| crystal | space group | case | functional | calculated Eg^dir [eV] | experiment |
|---|---|---|---|---|---|
| stishovite (SiO2) | P4_2/mnm | -3.6% uniaxial strain along [110] | DFT-PBEsol | 5.547 | unstrained SiO2 (P42/mnm): optical gap 8.75 eV (single crystal, 290 K, optical absorption threshold) |
| 3R-CuAlO2 | - | -0.75% uniaxial strain along [11-20] | DFT-PBEsol | 2.543 | - |